Calculated properties

We ran r²SCAN on La<sub>3</sub>Gd<sub>3</sub>AuBi<sub>2</sub> (space group P-62m) and found that its maximum atomic magnetic moment μ<sub>max</sub> is 7.41 μB, its J<sub>s</sub> is 1.08 T, its magnitude of the spin polarization at the Fermi level is 42 % and its min(E<sub>non</sub>-FM) − E<sub>FM</sub> is 34 meV per magnetic atom.

When Cs<sub>4</sub>(N<sub>3</sub>)<sub>3</sub>I (space group Im-3) is calculated with GGA-PBEsol, the atomic volume is 24 Å3/atom.

When SrPd<sub>5</sub> (space group P6/mmm) is calculated with GGA-PBEsol (remark: without LO-TO splitting), the highest phonon wavenumber at q = 0 (without LO–TO splitting) is 252 cm⁻¹.

When LiAuO<sub>2</sub> (space group I4<sub>1</sub>22) is calculated with r²SCAN, the E<sub>form</sub> is -1.0 eV atom⁻¹.

We ran r²SCAN+U on Ag<sub>3</sub>FeSc<sub>3</sub>RhO<sub>9</sub> (space group P3m1) (remark: the magnetic order is undecided) and found that its maximum atomic magnetic moment μ<sub>max</sub> is 3.80 μB and its J<sub>s</sub> is 0.09 T.

We ran GGA-PBEsol on 4H-Ag (-4.5% biaxial strain in the (0001) plane) (remark: doubtful) and found that its strain energy per atom is 61.43 meV atom⁻¹.

We ran r²SCAN+rVV10 on TbBiTe<sub>3</sub> (space group C2/m) and found that its E<sub>form</sub> is -0.9 eV atom⁻¹.

When YRh<sub>3</sub>C (space group Pm-3m) is calculated with GGA-PBEsol, the volumetric mass density is 9.716 g/cc, the mean distance to the closest neighbouring atom is 2.231 Å, the unit-cell edge length a is 4.121 Å and the mean bond length between the C site and its 6 nearest neighbours is 2.061 Å. Experimentally, it has a = 4.126 Å (powder).